Simulation summary

Q: What does HSEsol give for the (10$\bar{1}$1) Ag$_{3}$CuIn$_{3}$ surface [P6$_{3}$/mmc, #194] (7.6 Å slab)?
A: The calculated band gap E$_{g}$ is 0.0 eV.

Q: What does HSE06 give for Rb2ThRe2N6 [C2/m]?
A: The calculated band gap E$_{g}$ is 2.1 eV.

Task: estimate the GW (G₀W₀@r²SCAN) result for La$_{2}$NiO$_{4}$ [Cmce, #64].
Answer: calculated band gap E$_{g}$ 3.0 eV
In experiments on it, the band gap is 4.0 eV (charge-transfer gap from optical and X-ray absorption spectra).

Task: estimate the r2SCAN result for Ta2ZnAl [Amm2].
Answer: calculated band gap E$_{g}$ 0.0 eV

Q: What does HSE06 give for C$_{12}$H$_{16}$N$_{2}$ [P2$_{1}$/c, #14]?
A: The calculated band gap E$_{g}$ is 7.0 eV.

Task: estimate the HSE06 result for Cu2B2S3Se [C2] (+2% biaxial strain in the (001) plane).
Answer: calculated band gap E$_{g}$ 2.7 eV

Q: What does HSE06 give for Na$_{3}$CdSbSe$_{4}$ [P2$_{1}$/c, #14]?
A: The calculated band gap E$_{g}$ is 2.6 eV.

Task: estimate the HSE06 result for Pb$_{3}$Zr$_{2}$TiO$_{9}$ [P3m1, #156].
Answer: calculated band gap E$_{g}$ 4.0 eV

Q: What does AM05 give for Nb$_{4}$AsP$_{3}$ [Cm, #8]?
A: The calculated band gap E$_{g}$ is 0.0 eV.

Q: What does HSE06 give for PbTe$_{5}$O$_{11}$ [C2/c, #15]?
A: The calculated band gap E$_{g}$ is 4.4 eV.

Task: estimate the HSE06 result for Na$_{3}$AcO$_{3}$ [Pm$\bar{3}$m, #221].
Answer: calculated band gap E$_{g}$ 1.7 eV

Task: estimate the HSE06 result for Ni$_{3}$As$_{2}$ [Ibam, #72].
Answer: calculated band gap E$_{g}$ 0.0 eV

Task: estimate the HSE06 result for C5H9DyN2O8 [C222_1] (remark: 4f levels left out).
Answer: calculated band gap E$_{g}$ 6.4 eV

Task: estimate the r2SCAN result for Be$_{2}$SiO$_{4}$ [I$\bar{4}$, #82].
Answer: calculated band gap E$_{g}$ 6.9 eV
Experiment gives Be2SiO4 (R-3) a band gap of 8.5 eV (single crystal, 300 K, estimate from VUV reflection and luminescence excitation spectra).

Q: What does r²SCAN+D3(BJ) give for Cs2SrCaI6 [Fm-3m]?
A: The calculated band gap E$_{g}$ is 4.3 eV.

Task: estimate the HSE06 result for Ta2Nb5 [I4/mmm].
Answer: calculated band gap E$_{g}$ 0.0 eV

Q: What does HSE06 give for Sr$_{2}$CdO$_{2}$Cl$_{2}$ [C2/m, #12]?
A: The calculated band gap E$_{g}$ is 4.8 eV.

Task: estimate the HISS result for C14H14N4O6 [P-1].
Answer: calculated band gap E$_{g}$ 4.2 eV

Task: estimate the r2SCAN result for FeInO$_{2}$F$_{2}$ [I4$_{1}$md, #109].
Answer: calculated band gap E$_{g}$ 2.1 eV

Q: What does r2SCAN give for Sc$_{6}$CP$_{2}$Se$_{3}$ [C2/m, #12]?
A: The calculated band gap E$_{g}$ is 0.0 eV.

Q: What does HSE06 give for TiPo3O8 [Ia-3]?
A: The calculated band gap E$_{g}$ is 4.3 eV.

Task: estimate the r2SCAN result for Rh3Ir7 [C2/m].
Answer: calculated band gap E$_{g}$ 0.0 eV

Task: estimate the HSE06 result for Mg$_{2}$BiBr [Cmcm, #63].
Answer: calculated band gap E$_{g}$ 1.7 eV

Task: estimate the HSE06 result for CsGeB$_{3}$O$_{7}$ [Pna2$_{1}$, #33] (based on the r2SCAN crystal structure).
Answer: calculated band gap E$_{g}$ 6.7 eV
Experimentally, CsGeB3O7 (Pna21) has a band gap of 5.76 eV.